Computed values

LiGaN4H8 (space group P21, #4)
functional: r2SCAN+rVV10
elastic shear modulus: 7.8 GPa
Young's modulus (Y): 20.2 GPa
Poisson's ratio: 0.29
D_calc: 1.97 g/cm3
incompressibility K: 15.9 GPa
universal anisotropy index A^U: 3.4

strontium fluoride (SrF2) (space group Pnma, #62)
functional: r2SCAN meta-GGA
elastic shear modulus: 29.5 GPa
Young's modulus (Y): 78.2 GPa
Poisson's ratio: 0.32
D_calc: 4.74 g/cm3
incompressibility K: 73.3 GPa
universal anisotropy index A^U: 0.95
measured: bulk modulus = 74 GPa (powder, diamond-anvil X-ray diffraction); SrF2 (Fm-3m): shear modulus = 34.5 GPa, density = 4.24 g/cm³ (theoretical full density); SrF2 (cubic, Fm-3m): Young's modulus = 90 GPa (polycrystal, 293 K, isotropic average from single-crystal data), Poisson's ratio = 0.29 (polycrystal, 293 K)

Sn2Cu9Mg (space group P-4m2, #115)
functional: r2SCAN meta-GGA
elastic shear modulus: 47 GPa
Young's modulus (Y): 126 GPa

Ba2MgAg4Sn3 (space group P-4m2)
functional: r2SCAN meta-GGA
elastic shear modulus: 21.2 GPa
Young's modulus (Y): 55.9 GPa
Poisson's ratio: 0.32
D_calc: 6.79 g/cm3
incompressibility K: 51.5 GPa
universal anisotropy index A^U: 0.54

CrSeI (space group I41md)
functional: r2SCAN+rVV10
elastic shear modulus: 24 GPa
Young's modulus (Y): 59 GPa

ZnCuLa2Si2 (space group P-6m2, #187)
functional: r2SCAN meta-GGA
elastic shear modulus: 50.6 GPa
Young's modulus (Y): 126 GPa
Poisson's ratio: 0.25
D_calc: 5.80 g/cm3
incompressibility K: 81.9 GPa
universal anisotropy index A^U: 0.19

FeI2 (space group C2/m)
functional: r2SCAN+U+rVV10
elastic shear modulus: 11.3 GPa
Young's modulus (Y): 28.6 GPa
Poisson's ratio: 0.27
D_calc: 5.30 g/cm3
incompressibility K: 18.5 GPa
universal anisotropy index A^U: 2.0
measured: FeI2 (P-3m1): density = 5.315 g/cm³

chromium thiophosphate (CrPS4) (space group C2/m, #12)
functional: r2SCAN+rVV10
elastic shear modulus: 21.1 GPa
Young's modulus (Y): 52.0 GPa
Poisson's ratio: 0.23
D_calc: 2.89 g/cm3
incompressibility K: 25.2 GPa
universal anisotropy index A^U: 4.1
measured: CrPS4 (C2): density = 2.88 g/cm³ (directly measured density)

C16H12CuN8 (space group C2/c, #15)
functional: r2SCAN+rVV10
elastic shear modulus: 4.4 GPa
Young's modulus (Y): 12.2 GPa
Poisson's ratio: 0.37
D_calc: 1.58 g/cm3
incompressibility K: 13.8 GPa
universal anisotropy index A^U: 2.0

GaLuSr2Se5 (space group Cmc21, #36)
functional: r2SCAN meta-GGA
elastic shear modulus: 24 GPa
Young's modulus (Y): 62 GPa

W3V2Ta3 (space group Immm, #71)
functional: r2SCAN meta-GGA
elastic shear modulus: 87.0 GPa
Young's modulus (Y): 231 GPa
Poisson's ratio: 0.33
D_calc: 15.5 g/cm3
incompressibility K: 224 GPa
universal anisotropy index A^U: 0.09

BiPtSc (space group F-43m, #216)
functional: r2SCAN meta-GGA
elastic shear modulus: 48.0 GPa
Young's modulus (Y): 126 GPa
Poisson's ratio: 0.31
D_calc: 10.9 g/cm3
incompressibility K: 110 GPa
universal anisotropy index A^U: 0.05

MnMgGe (space group P4/nmm, #129)
functional: r2SCAN meta-GGA
elastic shear modulus: 45 GPa
Young's modulus (Y): 111 GPa

KNbO(P2O7) (space group P21/c)
functional: r2SCAN meta-GGA
elastic shear modulus: 19.4 GPa
Young's modulus (Y): 48.6 GPa
Poisson's ratio: 0.25
D_calc: 2.97 g/cm3
incompressibility K: 30.6 GPa
universal anisotropy index A^U: 2.0

Al20Ti2Yb (space group Fd-3m, #227)
functional: r2SCAN meta-GGA
elastic shear modulus: 61.4 GPa
Young's modulus (Y): 151 GPa
Poisson's ratio: 0.23
D_calc: 3.48 g/cm3
incompressibility K: 92.7 GPa
universal anisotropy index A^U: 0.25

AlHf4C3 (space group P63/mmc, #194)
functional: r2SCAN meta-GGA
elastic shear modulus: 144 GPa
Young's modulus (Y): 340 GPa

ScFe2P2 (space group I4/mmm)
functional: r2SCAN meta-GGA
elastic shear modulus: 127 GPa
Young's modulus (Y): 311 GPa
Poisson's ratio: 0.23
D_calc: 5.75 g/cm3
incompressibility K: 191 GPa
universal anisotropy index A^U: 0.07

LuCaSi2 (space group P21/m, #11)
functional: r2SCAN meta-GGA
elastic shear modulus: 57 GPa
Young's modulus (Y): 138 GPa

YSc2O4 (space group Pm)
functional: r2SCAN meta-GGA
elastic shear modulus: 95.5 GPa
Young's modulus (Y): 240 GPa

Sc2AgSe4 (space group Fd-3m, #227)
functional: r2SCAN+rVV10
elastic shear modulus: 11.2 GPa
Young's modulus (Y): 31.9 GPa
Poisson's ratio: 0.42
D_calc: 4.96 g/cm3
incompressibility K: 64.6 GPa
universal anisotropy index A^U: 1.1

KMgH9C2O10 (space group P-1)
functional: r2SCAN meta-GGA
elastic shear modulus: 18.6 GPa
Young's modulus (Y): 47.8 GPa
Poisson's ratio: 0.28
D_calc: 2.04 g/cm3
incompressibility K: 30.3 GPa
universal anisotropy index A^U: 1.9

Ni9NbMg2 (space group P4/mmm, #123)
functional: r2SCAN meta-GGA
elastic shear modulus: 88.9 GPa
Young's modulus (Y): 228 GPa
Poisson's ratio: 0.28
D_calc: 7.84 g/cm3
incompressibility K: 172 GPa
universal anisotropy index A^U: 0.91

Mn3AsPo2 (space group I4/mmm, #139)
functional: r2SCAN+rVV10
elastic shear modulus: 15 GPa
Young's modulus (Y): 37 GPa

Be2GeN2 (space group Cmc21, #36)
functional: r2SCAN meta-GGA
elastic shear modulus: 70 GPa
Young's modulus (Y): 181 GPa